formula  symmetry  theory  remark  result  experimental value
Cr3RbSe6Tl2  C2/m  r²SCAN  -  highest magnetic moment on any atom 2.99 μB; saturation magnetization 0.36 T; energy of the lowest non-ferromagnetic order relative to the ferromagnetic state 3 meV per magnetic atom  -
Al8FeMn4  Immm  r²SCAN  -  highest magnetic moment on any atom 2.93 μB; saturation magnetization 0.00 T; spin polarization ratio at the Fermi energy (absolute value) 0.0 %; energy of the lowest non-ferromagnetic order relative to the ferromagnetic state -72 meV per magnetic atom  -
Ba2FeO6Os  Fm-3m  r²SCAN  -  highest magnetic moment on any atom 3.83 μB; saturation magnetization 0.00 T; energy of the lowest non-ferromagnetic order relative to the ferromagnetic state -6 meV per magnetic atom  -
Mn5NNa5P4  Pmmn  r²SCAN  -  highest magnetic moment on any atom 3.72 μB; saturation magnetization 0.00 T; energy of the lowest non-ferromagnetic order relative to the ferromagnetic state -544 meV per magnetic atom  -
Li4MnO3  Imm2  r²SCAN  -  highest magnetic moment on any atom 3.77 μB; saturation magnetization 0.00 T; energy of the lowest non-ferromagnetic order relative to the ferromagnetic state -136 meV per magnetic atom  -
Al2CoCrO6  R3  GGA-PBE  -  highest magnetic moment on any atom 2.32 μB; saturation magnetization 0.39 T; energy of the lowest non-ferromagnetic order relative to the ferromagnetic state 2.6 meV per magnetic atom  -
NaMnTiBr6  P312  r2SCAN+U+rVV10  the magnetic order is undecided  highest magnetic moment on any atom 4.56 μB; saturation magnetization 0.00 T; energy of the lowest non-ferromagnetic order relative to the ferromagnetic state -0.2 meV per magnetic atom  -
Co2GaLa2  C2/c  r²SCAN  -  highest magnetic moment on any atom 1.07 μB; saturation magnetization 0.00 T; spin polarization ratio at the Fermi energy (absolute value) 0.0 %; energy of the lowest non-ferromagnetic order relative to the ferromagnetic state -8 meV per magnetic atom  -
Li2O3Tc  C2/m  r²SCAN  -  highest magnetic moment on any atom 1.21 μB; saturation magnetization 0.00 T; energy of the lowest non-ferromagnetic order relative to the ferromagnetic state -374 meV per magnetic atom  -
cotunnite-type manganese(II) fluoride  -  r2SCAN+U+rVV10  -  highest magnetic moment on any atom 4.32 μB; saturation magnetization 0.00 T; energy of the lowest non-ferromagnetic order relative to the ferromagnetic state -12 meV per magnetic atom  MnF2 (P42/mnm): ordered moment 5.12 μB (for Mn, neutron powder diffraction)
FeIr4  I4/mmm  r²SCAN  -  highest magnetic moment on any atom 3.04 μB; saturation magnetization 0.00 T; spin polarization ratio at the Fermi energy (absolute value) 0.0 %; energy of the lowest non-ferromagnetic order relative to the ferromagnetic state -96 meV per magnetic atom  -
KVOF3  Cmc21  r2SCAN+rVV10  -  highest magnetic moment on any atom 0.73 μB; saturation magnetization 0.00 T; energy of the lowest non-ferromagnetic order relative to the ferromagnetic state -26 meV per magnetic atom  -
Co2MnIn  Fm-3m  r²SCAN  the magnetic order is undecided  highest magnetic moment on any atom 3.64 μB; saturation magnetization 0.00 T; spin polarization ratio at the Fermi energy (absolute value) 0.0 %; energy of the lowest non-ferromagnetic order relative to the ferromagnetic state -2 meV per magnetic atom  -
LiNiO2  C2/m  r2SCAN+rVV10  the magnetic order is undecided  highest magnetic moment on any atom 0.83 μB; saturation magnetization 0.36 T; spin polarization ratio at the Fermi energy (absolute value) 100 %; energy of the lowest non-ferromagnetic order relative to the ferromagnetic state 1 meV per magnetic atom  -
Cl6HgW2  Fm-3m  r2SCAN+rVV10  -  highest magnetic moment on any atom 1.62 μB; saturation magnetization 0.00 T; energy of the lowest non-ferromagnetic order relative to the ferromagnetic state -366 meV per magnetic atom  -
CaCoO5V2  C222_1  r2SCAN+U  -  highest magnetic moment on any atom 2.53 μB; saturation magnetization 0.00 T; energy of the lowest non-ferromagnetic order relative to the ferromagnetic state -4 meV per magnetic atom  -
Al3C3Ce  P6_3/mmc  r²SCAN  -  highest magnetic moment on any atom 0.53 μB; saturation magnetization 0.09 T; spin polarization ratio at the Fermi energy (absolute value) 17 %; energy of the lowest non-ferromagnetic order relative to the ferromagnetic state 0.0 meV per magnetic atom  -
Al2CoRh  Fm-3m  r²SCAN  -  highest magnetic moment on any atom 0.93 μB; saturation magnetization 0.00 T; spin polarization ratio at the Fermi energy (absolute value) 0.0 %; energy of the lowest non-ferromagnetic order relative to the ferromagnetic state -67 meV per magnetic atom  -
Li2NiTiO4  Imma  r2SCAN+U  -  highest magnetic moment on any atom 1.65 μB; saturation magnetization 0.00 T; energy of the lowest non-ferromagnetic order relative to the ferromagnetic state -123 meV per magnetic atom  -
Ca3Cu2Y5Zn2  P4/mmm  r²SCAN  -  highest magnetic moment on any atom 0.58 μB; saturation magnetization 0.00 T; spin polarization ratio at the Fermi energy (absolute value) 0.0 %; energy of the lowest non-ferromagnetic order relative to the ferromagnetic state -20 meV per magnetic atom  -
O6ReV2  P4_2/mnm  r²SCAN  -  highest magnetic moment on any atom 1.28 μB; saturation magnetization 0.63 T; spin polarization ratio at the Fermi energy (absolute value) 100 %; energy of the lowest non-ferromagnetic order relative to the ferromagnetic state 17 meV per magnetic atom  -
AcFeMnO6Sr  F-43m  r2SCAN+U  -  highest magnetic moment on any atom 3.90 μB; saturation magnetization 0.79 T; energy of the lowest non-ferromagnetic order relative to the ferromagnetic state 9.6 meV per magnetic atom  -
CrEuO3  Pnma  r2SCAN+U  -  highest magnetic moment on any atom 6.07 μB; saturation magnetization 0.00 T; energy of the lowest non-ferromagnetic order relative to the ferromagnetic state -9 meV per magnetic atom  -
manganese(III) chloride (MnCl3)  Cc  r2SCAN+rVV10  -  highest magnetic moment on any atom 3.60 μB; saturation magnetization 0.00 T; energy of the lowest non-ferromagnetic order relative to the ferromagnetic state -7 meV per magnetic atom  -
Mn3CrO6  Ia-3  HSE06  -  highest magnetic moment on any atom 3.32 μB; saturation magnetization 0.00 T  -
Fe3Ni3O8  C2/m  r²SCAN  -  highest magnetic moment on any atom 3.82 μB; saturation magnetization 0.17 T; energy of the lowest non-ferromagnetic order relative to the ferromagnetic state -147 meV per magnetic atom  -
β-cobalt pyrophosphate  -  r2SCAN+U  -  highest magnetic moment on any atom 2.63 μB; saturation magnetization 0.00 T; energy of the lowest non-ferromagnetic order relative to the ferromagnetic state -3 meV per magnetic atom  -
B6MnNpU  Pbam  r²SCAN  -  highest magnetic moment on any atom 3.02 μB; saturation magnetization 0.00 T; spin polarization ratio at the Fermi energy (absolute value) 0.0 %; energy of the lowest non-ferromagnetic order relative to the ferromagnetic state -24 meV per magnetic atom  -
CaMn2Si2C  P4/mmm  r²SCAN  -  highest magnetic moment on any atom 2.49 μB; saturation magnetization 0.00 T; spin polarization ratio at the Fermi energy (absolute value) 0.0 %; energy of the lowest non-ferromagnetic order relative to the ferromagnetic state -31 meV per magnetic atom  -
BaCu2KS4  Amm2  r²SCAN  -  highest magnetic moment on any atom 0.17 μB; saturation magnetization 0.00 T; spin polarization ratio at the Fermi energy (absolute value) 0.0 %; energy of the lowest non-ferromagnetic order relative to the ferromagnetic state -1 meV per magnetic atom  -
EuNaO2  R-3m  r²SCAN  the magnetic order is undecided  highest magnetic moment on any atom 5.98 μB; saturation magnetization 1.21 T; energy of the lowest non-ferromagnetic order relative to the ferromagnetic state 0.0 meV per magnetic atom  -
Eu2BS3Br  P21/m  r2SCAN+rVV10  -  highest magnetic moment on any atom 6.87 μB; saturation magnetization 1.02 T; energy of the lowest non-ferromagnetic order relative to the ferromagnetic state 3 meV per magnetic atom  -